Calculated properties

## Zn₂Rh₅Zr in I4/mmm, tetragonal
r2SCAN meta-GGA results
energy above hull: 22 meV/atom
cohesive energy: 5.05 eV/atom
states at Fermi level: 0.48 per eV per atom
unenhanced Sommerfeld coefficient: 8.96 mJ/(mol K²)
density: 10.7 g/cm³

## AuSn with Zn on 5 of 10 Sn sites
r2SCAN meta-GGA results
volume change on forming from the elements: 4.51 %
heat of formation: -0.167 eV/atom
energy above competing phases: 0.040 eV/atom

## Ga₂Rh₅As in Pbam, orthorhombic
r2SCAN meta-GGA results
energy above hull: 12 meV/atom
cohesive energy: 5.02 eV/atom
states at Fermi level: 0.67 per eV per atom
unenhanced Sommerfeld coefficient: 12.56 mJ/(mol K²)
density: 10.85 g/cm³

## AuMoZr₂ in Fm3̄m, cubic
PBEsol+DMFT results
electronic heat capacity coefficient γ: 8.052 mJ/(mol K²)

## glassy B₀.₀₅C₀.₉₅ (mass density 3.021 g cm⁻³)
r²SCAN+rVV10 results
remark: a learned potential made the glass
vibrational entropy at 300 K: 0.473 k_B per atom
zero-point energy: 165 meV/atom

## YCoC in P4/mmm
PBEsol+DMFT at 600 K with a fixed double counting, paramagnetic results
paramagnet's gap by DMFT: 0.0 eV
mass enhancement by DMFT: 2.53
electronic heat capacity coefficient γ by DMFT, per formula unit: 28.0 mJ/(mol K²)
largest instantaneous local moment along one axis by DMFT: 1.55 μB
paramagnet's largest lasting local moment along one axis by DMFT: 0.70 μB
lab value: YCoC (P42/mmc): band gap = 0 eV (a metal, no gap), Sommerfeld coefficient = 14.01 mJ/(mol K²)

## Ta5Ga2C3 in R-3m
r²SCAN, quasi-harmonic to first order, at constant pressure, with the electrons' part, if any results
heat capacity at constant pressure at 300 K by r2SCAN: 207 J/(mol K)

## Ta2VRu3 in Cmmm
r2SCAN meta-GGA results
energy above hull: 99 meV/atom
cohesive energy: 6.89 eV/atom
states at Fermi level: 0.89 per eV per atom
unenhanced Sommerfeld coefficient: 12.54 mJ/(mol K²)
density: 13.21 g/cm³
formation energy with spin-orbit coupling: -0.313 eV/atom

## Rh₃Ta in P6₃/mmc, hexagonal
PBEsol+DMFT results
electronic heat capacity coefficient γ: 6.420 mJ/(mol K²)

## zinc blende CoN
PBEsol+DMFT results
electronic heat capacity coefficient γ: 5.106 mJ/(mol K²)

## VSnSe4 in P-1
PBEsol+DMFT results
electronic heat capacity coefficient γ: 19.482 mJ/(mol K²)

## La3Ru2Zn4 in C2/m
r2SCAN meta-GGA results
energy above hull: 67 meV/atom
cohesive energy: 3.68 eV/atom
states at Fermi level: 0.55 per eV per atom
unenhanced Sommerfeld coefficient: 11.61 mJ/(mol K²)
density: 7.35 g/cm³

## AuLaBaSe₂S in Cmcm, orthorhombic
r²SCAN+rVV10 results
vibrational entropy (50 K): 51.0 J/(mol K)
vibrational entropy (100 K): 115.8 J/(mol K)
vibrational entropy (200 K): 205.2 J/(mol K)
vibrational entropy (298 K): 261.6 J/(mol K)
vibrational entropy (600 K): 364.2 J/(mol K)
vibrational entropy (1000 K): 440.4 J/(mol K)

## rock salt TbAs
r2SCAN meta-GGA results
energy above hull: 0.0 meV/atom
states at Fermi level: 0.08 per eV per atom
unenhanced Sommerfeld coefficient: 0.40 mJ/(mol K²)
density: 7.82 g/cm³

## NiIr₄ in R3̄m, rhombohedral
PBEsol+DMFT results
electronic heat capacity coefficient γ: 15.655 mJ/(mol K²)

## Cu₃Pd₁₂Nb in P4/mmm, tetragonal
r2SCAN meta-GGA results
energy above hull: 41 meV/atom
cohesive energy: 4.38 eV/atom
states at Fermi level: 0.79 per eV per atom
unenhanced Sommerfeld coefficient: 29.9 mJ/(mol K²)
density: 11.21 g/cm³

## NiPt in R-3m, +0.75% biaxial strain in the (10-10) plane
PBEsol+DMFT results
electronic heat capacity coefficient γ: 24.42 mJ/(mol K²)
lab value: unstrained Pt0.5Ni0.5 (alloy, disordered fcc, Fm-3m): Sommerfeld coefficient = 12.81 mJ/(mol K²) (polycrystal, disordered, low-temperature specific heat)

## Co₅IrSc₆(0 1 0) surface in Cmmm, orthorhombic, 6.6 Å film
PBEsol+DMFT results
electronic heat capacity coefficient γ: 56.05 mJ/(mol K²)

## W3VSi2C6 in P3m1
PBEsol+DMFT results
electronic heat capacity coefficient γ: 22.85 mJ/(mol K²)

## YGa6Al5 in Cmmm
r2SCAN meta-GGA results
energy above hull: 141 meV/atom
cohesive energy: 3.32 eV/atom
states at Fermi level: 0.40 per eV per atom
unenhanced Sommerfeld coefficient: 11.2 mJ/(mol K²)
density: 5.03 g/cm³

## hcp Ru in P63/mmc
PET-OMAD-S (machine-learned potential) results
mean linear thermal expansion coefficient at 300 K: 5.629 10⁻⁶/K
mean Grüneisen parameter at 300 K: 1.919
heat capacity at constant pressure at 300 K: 23.17 J/(mol K)
entropy at 298.15 K: 26.81 J/(mol K)
lab value: linear thermal expansion coefficient = 6.4 10⁻⁶/K (polycrystal, 298 K, CRC Handbook value), heat capacity = 24.1 J/(mol K) (hexagonal, 298 K), standard entropy = 6.82 cal/(mol K) (298 K, low-temperature calorimetry)

## YMn2Si in R3m
PBEsol+DMFT results
electronic heat capacity coefficient γ: 12.936 mJ/(mol K²)

## ordered Hg₀.₂₅Cd₀.₇₅S in P4̄3m, cubic
r²SCAN+rVV10 results
vibrational entropy (50 K): 16.4 J/(mol K)
vibrational entropy (100 K): 33.2 J/(mol K)
vibrational entropy (200 K): 59.0 J/(mol K)
vibrational entropy (298 K): 77.0 J/(mol K)
vibrational entropy (600 K): 110.4 J/(mol K)
vibrational entropy (1000 K): 135.6 J/(mol K)

## Y2NiRhGa4 in Amm2
r2SCAN meta-GGA results
energy above hull: 18 meV/atom
cohesive energy: 4.48 eV/atom
states at Fermi level: 0.51 per eV per atom
unenhanced Sommerfeld coefficient: 9.68 mJ/(mol K²)
density: 7.26 g/cm³